B5N2P2As (#44) was studied in EV93 (remark: doubtful), where its mean electronic dielectric constant ε∞ equals 8.463 and its mean long-wavelength refractive index equals 2.909.
Within r2SCAN meta-GGA, Cs3La2ScS6 (#8) is found to have a mean electronic dielectric constant ε∞ of 4.685 and a mean long-wavelength refractive index of 2.165.
Within r2SCAN meta-GGA, SrMg4S2O3 (#8) is found to have a mean electronic dielectric constant ε∞ of 3.734 and a mean long-wavelength refractive index of 1.932.
CdSiS3 (R-3) was studied in r2SCAN meta-GGA, where its mean electronic dielectric constant ε∞ equals 7.672 and its mean long-wavelength refractive index equals 2.770.
PbSi4C5 (#119) was studied in DFT (PBEsol) (remark: doubtful), where its mean electronic dielectric constant ε∞ equals 8.409, its lattice thermal conductivity (κxx + κyy + κzz)/3 at 300 K equals 124.8 W/(m·K), its κL (⊥ c, 300 K) equals 165.6 W/(m·K), its average κL at 300 K (isotopically pure) equals 135.0 W/(m·K) and its mean long-wavelength refractive index equals 2.900.
In the lab, unstrained Sr3Ti2O7 (I4/mmm) shows an electronic permittivity of 4.7 (powder, infrared reflectivity fit). Within AK13, Ruddlesden–Popper Sr3Ti2O7 (#139) (+0.8% equibiaxial strain in (001)) is found to have a mean electronic dielectric constant ε∞ of 4.859, a mean long-wavelength refractive index of 2.204 and a Δn (ne − no) of -0.042.
SrCaNb2N2O4 (#107) was studied in r2SCAN meta-GGA, where its mean electronic dielectric constant ε∞ equals 4.779, its mean long-wavelength refractive index equals 2.186 and its Δn (ne − no) equals 0.073.
Ag4TiTe4 (#121) was studied in DFT (PBEsol) (remark: doubtful), where its mean electronic dielectric constant ε∞ equals 11.09 and its mean long-wavelength refractive index equals 3.330.
Within DFT (PBEsol), FrKBr2 (#166) is found to have a mean electronic dielectric constant ε∞ of 2.736, a mean long-wavelength refractive index of 1.654 and a Δn (ne − no) of 0.013.
Zn2Cd3Te5 (#119) was studied in DFT (PBEsol) (remark: doubtful: two programs disagree under PBEsol), where its mean electronic dielectric constant ε∞ equals 9.108 and its mean long-wavelength refractive index equals 3.018.
Within DFT (PBEsol), AuSiAs (R3m) (+3% uniaxial strain along [11-20]) (remark: doubtful) is found to have a mean electronic dielectric constant ε∞ of 13.20 and a mean long-wavelength refractive index of 3.632.
Sr2ZnCdO2Se2 (#8) (using the Sr2ZnCdO2Te2 cell parameters) was studied in r²SCAN+D3(BJ), where its mean electronic dielectric constant ε∞ equals 4.637 and its mean long-wavelength refractive index equals 2.153.
Measurements on LiTaO3 (R3c) find an electronic permittivity of 4.73 (single crystal, at 500 nm, in the basal plane, square of index near 500 nm, not long-wavelength limit), a refractive index of 2.175 (single crystal, at 589 nm) and a size of the birefringence of 0.006 (single crystal, at 589 nm). ferroelectric LiTaO3 was studied in DFT (PBEsol), where its mean electronic dielectric constant ε∞ equals 5.099, its mean long-wavelength refractive index equals 2.258 and its Δn (ne − no) equals 0.024.
Within DFT (PBEsol), RbLi2CuS2 (#139) is found to have a mean electronic dielectric constant ε∞ of 4.191, a mean long-wavelength refractive index of 2.047 and a Δn (ne − no) of 0.235.
RaSrO2 (#166) was studied in r²SCAN+D3(BJ), where its mean electronic dielectric constant ε∞ equals 3.811, its mean long-wavelength refractive index equals 1.952 and its Δn (ne − no) equals -0.006.